DFT (r2SCAN) gives M-type LuO₄Ta a low-frequency dielectric constant of 19.2. In the lab, LuO4Ta (M'-type fergusonite, P2/a, P2/c) shows a static permittivity of 16.2 (ceramic, 300 K, infrared reflectivity fit). DFT (r2SCAN) gives MnRhZn (Cm) a 46 component of the elastic stiffness tensor in Voigt notation of -5.6 GPa. B3LYP predicts that GePb₂S₄ (P2₁/m) has a calculated minimum direct band gap of 2.791 eV. As measured, GePb2S4 (α, monoclinic, P21/c) has a band gap of 2.29 eV. DFT (r2SCAN) gives Er3CuSnS7 (P63) an average QTAIM atomic volume of Er of 15.1 Å^3, an average QTAIM atomic volume of Cu of 13.4 Å^3, an average QTAIM atomic volume of Sn of 16.0 Å^3 and an average QTAIM atomic volume of S of 25.1 Å^3. DFT (r2SCAN) predicts that NaS₆Sr₃Ta (R3̄c) has a calculated lowest direct bandgap of 1.66 eV and a calculated E_g^SOC of 1.49 eV. r2SCAN+rVV10 with HSE06 band edges gives a hexagonal BN(0001)/cubic BAs(110) junction, lattice match 3 a valence band step from BAs to BN of -1.38 eV and a conduction band step from BAs to BN of 2.38 eV. r2SCAN+U gives FeMoO₆Ta (P4₂nm) a valence-band separation E_v1 − E_v2 within the VBM spin channel of 0.00 eV. DFT (r2SCAN) predicts that YPt2Sn2 (P4/nmm) has an imaginary dielectric function ε_2 (interband only) at 0.5 eV of 36, an imaginary dielectric function ε_2 (interband only) at 0.75 eV of 24, an imaginary dielectric function ε_2 (interband only) at 1 eV of 22, an imaginary dielectric function ε_2 (interband only) at 1.25 eV of 18, an imaginary dielectric function ε_2 (interband only) at 1.5 eV of 15 and an imaginary dielectric function ε_2 (interband only) at 2 eV of 14. r2SCAN+rVV10 predicts that C₆H₃ClF₅N (P1̄) has a hole effective mass at 9° from the normal to the ac plane of 5.6 m_0, a hole mass 32° off [101] of 9.2 m_0 and a hole mass 20° off [101̄] of 13 m_0. the study of adsorption in HSE06+D4 (starting from r2SCAN's structures) predicts that the (001) surface of Ba2Sr4C9 (C2/m) has a HSE06+D4 adsorption energy of oxygen of 0.11 eV, a HSE06+D4 adsorption energy of sulfur of -1.92 eV and a difference in adsorption energies ΔE_ads(O) − ΔE_ads(S) from D4-corrected HSE06 of 2.03 eV. r2SCAN+rVV10 with HSE06 band edges predicts that P on S's site in BaS3 (P-421m) (site 2c at 0 0.5 0.21) has a number of unpaired electrons per defect of charge +1 of 0.00, a number of unpaired electrons per defect of charge 0 of 1 and a number of unpaired electrons per defect of charge -1 of 0.00. DFT (r2SCAN) gives Sc4Ru2PdZn (R-3m) an EFG tensor eigenvalue V_zz for Ru of -1.32 ×10²¹ V/m², an EFG asymmetry (Ru) of 0.00, a Ru quadrupolar coupling magnitude of 14.7 MHz, a maximum ruthenium nuclear quadrupole resonance (NQR) frequency of 4.41 MHz, an EFG tensor eigenvalue V_zz for Pd of -0.53 ×10²¹ V/m² and an EFG asymmetry (Pd) of 0.00. r2SCAN+rVV10 with HSE06 band edges gives S vacancy in MgCd4S5 (I-4) (site 2c at 0 0.5 0.25, in the growth that favours it most) a formation energy with the Fermi level at midgap of 1.35 eV. r2SCAN+rVV10 predicts that C₁₆H₃₂Cl₂Ga₂N₂O₂ (P1̄) has a number of electrons in occupied 2p states per N atom of 3.6, a DOS-weighted average of E − E_VBM over occupied N 2p states of -5.83 eV, a number of electrons in occupied 1s states per H atom of 0.7, a DOS-weighted average of E − E_VBM over occupied H 1s states of -5.37 eV, a number of electrons in occupied 4s states per Ga atom of 0.9 and a DOS-weighted average of E − E_VBM over occupied Ga 4s states of -5.83 eV. r2SCAN+rVV10 gives Cl₆Cs₂Pu (P3̄m1) a magnetisation μ_0M of 0.16 T. DFT (r2SCAN) predicts that AlBGa₂N₄ (P4̄2m) (-0.75% isotropic strain within the (001) plane) has a perpendicular strain ε_⊥ along the (001) normal of 0.703 %.